[DFT-r2SCAN] hexagonal La3N2Br (space group #194): ⟨q_Bader⟩(La) = 1.50 e, ⟨q_Bader⟩(N) = -1.84 e, ⟨q_Bader⟩(Br) = -0.82 e
[DFT-r2SCAN] monoclinic ZrCdK2O4 (space group #10): principal EFG component V_zz at the Cd site = 12.8 ×10²¹ V/m², (V_xx − V_yy)/V_zz at the Cd site = 0.05, principal EFG component V_zz at the Zr site = 9.16 ×10²¹ V/m², (V_xx − V_yy)/V_zz at the Zr site = 0.50, size of the Zr NMR quadrupolar coupling C_Q = 39.0 MHz, highest NQR transition frequency for Zr = 11.2 MHz
[r2SCAN with HSE06 band edges] TlCd(NO2)3 (space group R3), Cd on Tl's site: trap level E_t − E_v (+/0) = 2.59 eV, trap depth E_c − E_t (+/0) = 1.26 eV, trap level E_t − E_v (0/-) = 2.78 eV, trap depth E_c − E_t (0/-) = 1.07 eV
[r2SCAN+rVV10] cubic ordered Cs0.25Rb0.75Cl (space group #221): energy above the ground-state hull = 26 meV atom⁻¹, cohesive energy E_c = 3.34 eV per atom, crystal density = 2.98 g/cm^3
[DFT-r2SCAN] Hf2Ti2N3 (space group C2/m): crystal density = 9.79 g/cm^3, energy above the lowest-energy combination of other phases = 0 meV atom⁻¹, cohesive energy E_c = 6.98 eV per atom, Fermi-level density of states = 0.42 per eV per atom
[DFT-r2SCAN] trigonal GaBaKF6 (space group #149): energy above the ground-state hull = 72 meV atom⁻¹, cohesive energy E_c = 4.58 eV per atom, crystal density = 3.76 g/cm^3
[r2SCAN, with independent particles] rhombohedral Y2CH (space group #166), gap: HSE06: thickness for OD 3 at 193 nm = 73 nm, n (film, λ = 193 nm) = 1.98, thin-film extinction coefficient (k) at λ = 193 nm = 1.46
[DFT-HSE06] monoclinic InGaZnO4 (IGZO) (space group #10), pair made of a gallium-on-zinc antisite and an oxygen vacancy defect (Ga_Zn–v_O), atomically ordered alloy: metastable trap level E_t − E_v (3+/2+) = 2.38 eV, metastable trap depth E_c − E_t (3+/2+) = 0.60 eV, metastable trap level E_t − E_v (2+/+) = 1.99 eV, metastable trap depth E_c − E_t (2+/+) = 1.00 eV
[DFT-HSE06] tetragonal NiRu2Y3 (space group #123), (110) plane strained biaxially by +1%: mean atomic volume = 19.6 A^3/atom
[PBEsol+DMFT] tetragonal NiRh5 (space group #123), -1% [001] uniaxial strain: maximum long-time d-shell magnetic moment in the paramagnetic phase = 0.225 μB, maximum instantaneous local moment of a d shell = 1.326 μB, QP mass enhancement = 1.346
[DFT-r2SCAN] wurtzite boron arsenide (space group #186): √⟨u_c²⟩ of B at 298 K = 0.064 Å, √⟨u_⊥c²⟩ of B at 298 K = 0.064 Å, √⟨u_c²⟩ of As at 298 K = 0.053 Å, √⟨u_⊥c²⟩ of As at 298 K = 0.054 Å
[PET-OMat-S (machine-learned potential)] Cu2Co2TeO6 (space group C2/m): lowest ω_opt(Γ) (< 0 if imaginary) = 60.46 cm-1
[DFT-r2SCAN] Hf2MoRu (space group P4/mmm): mean Bader basin volume V_Bader of Hf = 13.8 Å3, mean Bader basin volume V_Bader of Mo = 21.0 Å3, mean Bader basin volume V_Bader of Ru = 21.3 Å3
[DFT-r2SCAN] hexagonal Al2Au3Sc (space group #194): mean Bader basin volume V_Bader of Sc = 11.4 Å3, mean Bader basin volume V_Bader of Au = 25.9 Å3, mean Bader basin volume V_Bader of Al = 8.2 Å3
[DFT-r2SCAN] monoclinic Ta6S: ⟨q_Bader⟩(Ta) = 0.28 e, ⟨q_Bader⟩(S) = -1.65 e
[r2SCAN+U] tetragonal RhCrGeO6 (space group #102), T/K = 600: phonon thermal conductivity in the a direction inside one 100 nm grain = 9.2 W/mK, intragrain lattice thermal conductivity along b for a grain size of 100 nm = 9.2 W/mK, c-axis lattice thermal conductivity of a single 100 nm grain = 11 W/mK
[MACE-MPA-0 (machine-learned potential)] trigonal In2Sn2Te5 (space group #156), P3m1 configuration, 36% heteroatomic pairs (remark: doubtful: it includes the strain energy of another functional's geometry): enthalpy of formation = -0.29 eV per atom
[DFT-HSE06] monoclinic gallia, pair made of oxygen-site carbon and a native gallium interstitial (C_O–Ga_i) (remark: C_O–Ga_i(+6) may not be converged): metastable trap level E_t − E_v (6+/5+) = 1.64 eV, metastable trap depth E_c − E_t (6+/5+) = 2.54 eV
[PET-OMAD-S (machine-learned potential)] alpha-gallium(III) nitride: single-crystal elastic constant C44 = 87.39 GPa, Poisson's ratio (Voigt–Reuss–Hill average) = 0.263, empirical Vickers hardness estimate = 15.47 GPa, speed of sound (longitudinal, polycrystalline) = 7.224 km/s, isotropic aggregate V_S = 4.095 km/s, Debye characteristic temperature from elastic data = 602.7 K [measured: C44 = 105 GPa (298 K), Poisson's ratio = 0.23 (biaxial strain, survey of literature data, x-ray lattice strain), microindentation hardness = 10.2 GPa (wurtzite), longitudinal speed of sound = 8 km/s (wurtzite), transverse speed of sound = 4.444 km/s (single crystal, average of measured single-crystal elastic constants), Debye temperature = 600 K (wurtzite)]
[SevenNet-l3i5 (machine-learned potential)] rhombohedral ordered In0.6Al0.4As0.2Sb0.8 (space group #160), (0001) plane strained biaxially by -1%: lowest ω_opt(Γ) (< 0 if imaginary) = 22.76 cm-1
[DFT-HSE06] orthorhombic Ag2GeS3(110) surface (space group #36), GeS2 termination above Ag, from the bulk band edges: valence band maximum below the vacuum level = 6.34 eV
[DFT-r2SCAN] hexagonal RhCuO2 (space group #194), T/K = 600: 100 × F_cubic/F_harmonic at classical thermal displacements = 21, 100 × τ_4ph⁻¹/τ_total⁻¹ for heat-carrying modes = 23, wave-like tunneling share of κ_L in percent = 1
[HSE06 + spin-orbit coupling] tetragonal LuB2C2 (space group #127), holes: Seebeck coefficient α for a doping density of 1e+18/cm³ at 600 K = -8 μV K⁻¹, Seebeck coefficient α for a doping density of 1e+19/cm³ at 600 K = -8 μV K⁻¹, Seebeck coefficient α for a doping density of 1e+20/cm³ at 600 K = -7 μV K⁻¹, Seebeck coefficient α for a doping density of 1e+21/cm³ at 600 K = -7 μV K⁻¹
[r2SCAN + spin-orbit coupling] WFeRh2 (space group P4/mmm): μ_orb of Fe (spins ∥ c) = 0.087 μB, μ_orb of Rh (spins ∥ c) = -0.009 μB, orbital contribution to the Rh magnetic moment with spins oriented along the a axis = -0.009 μB
[DFT-PBEsol] AuGeSb (space group F-43m) (remark: doubtful: two programs disagree under PBEsol): refractive index n (λ = 193 nm) = 0.795
[HSE06, as a correction to r2SCAN+rVV10] orthorhombic WTa2O8(100) surface (space group #63): surface HSE06 ionization potential = 8.13 eV, HSE06 electron affinity of the most stable surface = 4.95 eV
[SOGGA] rhombohedral PtIr3Ba2 (space group #166): calculated band gap = 0.00 eV
[DFT-r2SCAN] triclinic In3Au2Ag4 (space group #2): NN Au–In separation = 2.90 Å, Ag–Ag nearest-neighbor distance = 2.91 Å, NN Ag–Au separation = 2.92 Å
[DFT-r2SCAN] trigonal Nb2ScRb3O8 (space group #164): principal EFG component V_zz at the Sc site = -0.43 ×10²¹ V/m², (V_xx − V_yy)/V_zz at the Sc site = 0.00, size of the Sc NMR quadrupolar coupling C_Q = 2.31 MHz, highest NQR transition frequency for Sc = 0.495 MHz, principal EFG component V_zz at the Nb site = -2.52 ×10²¹ V/m², (V_xx − V_yy)/V_zz at the Nb site = 0.00
[r2SCAN+rVV10] rhombohedral InSe(0001)/tetragonal ZrO2(101): work of separation = 0.29 J m⁻², shortest nearest-neighbor distance across the interface = 3.13 Å, interfacial dipole shift = 0.00 eV
[r2SCAN+U] triclinic Fe4DyBaO7 (space group #1): principal EFG component V_zz at the Ba site = -8.97 ×10²¹ V/m², (V_xx − V_yy)/V_zz at the Ba site = 0.63, size of the Ba NMR quadrupolar coupling C_Q = 51.2 MHz, highest NQR transition frequency for Ba = 27.2 MHz
[DFT-r2SCAN] IrZn3 (space group I4/mmm): interband imaginary permittivity ε″ at 0.5 eV = 12, interband imaginary permittivity ε″ at 0.75 eV = 18, interband imaginary permittivity ε″ at 1 eV = 29, interband imaginary permittivity ε″ at 1.25 eV = 22, interband imaginary permittivity ε″ at 1.5 eV = 18, interband imaginary permittivity ε″ at 2 eV = 12